Calculated properties

crystal & symmetry & case & method & remark & highest-frequency Γ mode without LO–TO splitting [cm^-1] & measured \\
\hline
alpha-stannous sulfide & #62 & -1.2% equibiaxial strain in (010) & DFT-PBEsol & doubtful: it relaxed to a cell whose proportions differ from the given one's by over 8%; without LO-TO splitting & 279 & - \\
LaBiAl2O6 & R3 & +2% biaxial strain in the (0001) plane & DFT-PBEsol & without LO-TO splitting & 698 & - \\
orthorhombic CaAlPO & #26 & - & DFT-r2SCAN & without LO-TO splitting & 674 & - \\
orthorhombic BaGeF$_4$ & #38 & - & DFT-PBEsol & without LO-TO splitting & 385 & - \\
Mn & R-3m & -2% biaxial strain in the (0001) plane & MEAM (force field) & without LO-TO splitting & 209 & - \\
trigonal SrBi$_2$O$_6$ & #162 & - & DFT-r2SCAN & without LO-TO splitting & 577 & - \\
tetragonal ordered Mg$_{0.5}$Hg$_{0.5}$S & #115 & -3% axial strain along [100] at fixed cross-section & DFT-r2SCAN & without LO-TO splitting & 369 & - \\
trigonal zinc monoxide & #156 & - & DFT-PBEsol & without LO-TO splitting & 543 & ZnO (P63mc): highest zone-centre phonon = 551.7 cm⁻¹ (single crystal, 10 K, inelastic neutron scattering) \\
trigonal GaAl$_5$PAs$_5$ & #156 & -2.4% equibiaxial strain in (0001) & DFT-r2SCAN & without LO-TO splitting & 455 & - \\
trigonal ordered MoS$_{0.5}$Se$_{1.5}$ & #164 & - & r2SCAN+rVV10 & without LO-TO splitting & 374 & - \\
C30H32N2O2 & P-1 & at 1 GPa & HSE06+D3(BJ) & without LO-TO splitting & 3240 & - \\
orthorhombic Nb$_4$Pt & #69 & - & PET-OMat-S (machine-learned potential) & without LO-TO splitting & 205 & - \\